First-principles data

r²SCAN predicts that MnAuSe<sub>4</sub> (P2/m, monoclinic) has a bulk modulus of 36 GPa.

In experiments on Nb5Se4 (I4/m), a = 9.852 Å (298 K, powder X-ray diffraction). r²SCAN gives Nb<sub>5</sub>Se<sub>4</sub> (I4/m, tetragonal) a lattice constant a of 9.940 Å and a lattice constant c of 3.451 Å.

LDA gives a (10-12) slab of BaPdZn (P6<sub>3</sub>/mmc, hexagonal) a work function of 3.04 eV.

HSE06+D3 gives a two-dimensional crystal of Li<sub>2</sub>SeI<sub>6</sub> (R-3, rhombohedral) (3 layers) a surface ionization energy of 6.95 eV.

r²SCAN+D4 gives C<sub>4</sub>F<sub>12</sub>P<sub>2</sub> (P-1, triclinic) (at 0.5 GPa) a calculated smallest direct gap of 4.366 eV.

r²SCAN predicts that Nd<sub>2</sub>AlO<sub>3</sub>N (I4mm, tetragonal) (at 300 K) has a frequency below which heat is carried (50%) of 76 cm-1 and a frequency below which heat is carried (90%) of 415 cm-1.

r²SCAN gives Ba<sub>2</sub>MgAg (Cmcm, orthorhombic) an elastic constant (C11) of 40.8 GPa, an elastic constant (C12) of 16.1 GPa, an elastic constant (C13) of 12.5 GPa, an elastic constant (C22) of 34.1 GPa, an elastic constant (C23) of 15.0 GPa and an elastic constant (C33) of 22.0 GPa.

r²SCAN gives Ir<sub>2</sub>Cu<sub>2</sub>Al<sub>3</sub> (I4mm, tetragonal) a density of states within about 0.2 eV of the Fermi level of 0.212 states/eV per atom.

HSE06 with spin–orbit coupling gives mobile holes (h⁺) in InNbO<sub>3</sub> (R-3, rhombohedral) a Seebeck coefficient at 600 K (doping 1e+18 per cm³) of 503 μV/K, a Seebeck coefficient at 600 K (doping 1e+19 per cm³) of 308 μV/K and a Seebeck coefficient at 600 K (doping 1e+20 per cm³) of 132 μV/K.

r²SCAN gives γ-PbGe<sub>4</sub>O<sub>9</sub> a formation energy of -1.74 eV per atom.

r²SCAN predicts that Zr<sub>6</sub>CoGa<sub>2</sub> (P-62m, hexagonal) (remark: metallic, and in good metals electrons carry most of the heat) has a bulk over shear modulus of 2.02, a longitudinal sound speed of 5.22 km/s, a transverse sound speed of 2.85 km/s, a mean sound speed of 3.17 km/s, a Debye temperature of 349 K and a minimum lattice thermal conductivity of 0.83 W/(m K).

r²SCAN gives CeFeSi2 (P-1) a nearest neighbours (Fe–Si) of 2.28 Å and a nearest neighbours (Ce–Si) of 2.95 Å.

r²SCAN gives Cs<sub>2</sub>Pt(CN)<sub>4</sub> (Imma, orthorhombic) an electron effective mass of 0.88 electron masses.

r²SCAN with spin–orbit coupling predicts that ScPtBi (F-43m) (remark: The undoped crystal's own electrons and holes change the coefficient by 10 μV/K or more up to 10¹⁹ per cm³ at 300 K, up to 10²⁰ at 600 K and up to 10²⁰ at 900 K, and the second set's often at heavier doping and lower temperature too. Those values, of which some even have their sign reversed, hang on the gap, and on giving electrons and holes the same relaxation time. HSE06 gives these bands no gap) has a undoped conductivity over relaxation time (300 K) of 0.98 ×10¹⁸ per Ω m s, a undoped conductivity over relaxation time (600 K) of 2.7 ×10¹⁸ per Ω m s and a undoped conductivity over relaxation time (900 K) of 5.2 ×10¹⁸ per Ω m s.

HSE06 predicts that Gd<sub>2</sub>RuO<sub>6</sub> (C2/c, monoclinic) has a calculated least direct gap of 2.22 eV.

HSE06 predicts that SnHfSi2O8 (Cmm2) (on the lattice of SnGeSi2O8) has a calculated smallest direct gap of 5.317 eV.

r²SCAN gives Mg<sub>6</sub>Pt (Cmcm, orthorhombic) an electrons per atom (filled shells, Pt 5d) of 9.5 and a band centre from the Fermi level (filled shells, Pt 5d) of -3.46 eV.

r²SCAN gives Y<sub>4</sub>MgN<sub>3</sub> (P6<sub>3</sub>/mmc, hexagonal) (remark: the magnetic order is undecided) a magnetic moment of 0.08 μB per atom.

r²SCAN predicts that Sr<sub>4</sub>Al<sub>6</sub>PoO<sub>12</sub> (I-43m, cubic) has a highest NQR line (O) of 0.373 MHz.

r²SCAN predicts that Mg4IrPd3 (P4/mmm) has a plasma frequency of 5.37 eV, a rms Fermi velocity of 7.90 ×10⁵ m/s, a resistivity times mean free path of 14.5 ×10⁻¹⁶ Ω m², a lowest plasma frequency of 5.18 eV, a highest plasma frequency of 5.46 eV and a resistivity times mean free path along best axis of 13.2 ×10⁻¹⁶ Ω m².

r²SCAN gives SnZn<sub>3</sub>S<sub>4</sub> (P-43m, cubic) a volume of 22.7 Å³ per atom.

r²SCAN predicts that Sr<sub>3</sub>YO<sub>4</sub> (Pm-3m, cubic) has a magnetic moment of 0.00 μB per atom.

r²SCAN gives a neutral Pd vacancy in La2PdZn3 (Pmm2) (Pd-rich) a formation energy of 2.10 eV.

HSE06 with spin–orbit coupling predicts that Y<sub>2</sub>Se<sub>3</sub> (Fddd, orthorhombic) has a undoped conductivity over relaxation time (900 K) of 5e-05 ×10¹⁸ per Ω m s.

r²SCAN gives WAl5 (P6322) a states at the Fermi level per eV per atom of its element (W 5d) of 0.38 and a states at the Fermi level per eV per atom of its element (Al 3p) of 0.077.

HSE06 gives Cd3Hg3S4Se2 (P3m1) a calculated widest gap near the Fermi level of 0.678 eV and a calculated gap between filled and empty levels of 0.678 eV.

PBE0 predicts that the C–H complex (C<sub>O</sub>–H<sub>i</sub>) in monoclinic ZrO<sub>2</sub> (remark: C_O–H_i(+7) may not be converged; C_O(+6) may not be converged) has a binding energy (positive if they attract) (C_O(+6) + H_i(+1) → C_O–H_i(+7)) of -0.56 eV.

r²SCAN+rVV10 gives glassy As<sub>0.37</sub>Te<sub>0.17</sub>Se<sub>0.46</sub> (remark: a learned potential made the glass; this method failed its lab check; its conductivities tend to be low) a Allen-Feldman thermal conductivity (600 K) of 0.144 W/(m K).

r²SCAN+U gives Fr<sub>2</sub>LiCeBr<sub>6</sub> (Fm-3m, cubic) a highest phonon frequency of 223 cm-1, a highest longitudinal phonon frequency at gamma of 216 cm-1, a mean phonon frequency of 84 cm-1, a Debye temperature of the mean phonon frequency of 162 K, a widest phonon gap of 40 cm-1 and a zero point energy of 15.7 meV/atom.

MACE-MPA-0 (machine-learned potential) predicts that WAs (I4<sub>1</sub>md, tetragonal) has a formation energy of 0.16 eV per atom.

r²SCAN+rVV10 gives the Mössbauer hyperfine parameters of 119Sn in Cs<sub>4</sub>BaSn<sub>3</sub>Se<sub>9</sub> (R3, rhombohedral) an isomer shift against CaSnO3 or SnO2 (Sn) of 1.54 mm/s, a quadrupole splitting (Sn) of -0.89 mm/s, a field gradient Vzz (Sn) of 9.74 ×10²¹ V/m² and a field gradient's asymmetry (Sn) of 0.82.

HSE06 gives Mg<sub>2</sub>BeP<sub>2</sub> (P6<sub>3</sub>/mmc, hexagonal) a calculated band gap of 1.60 eV.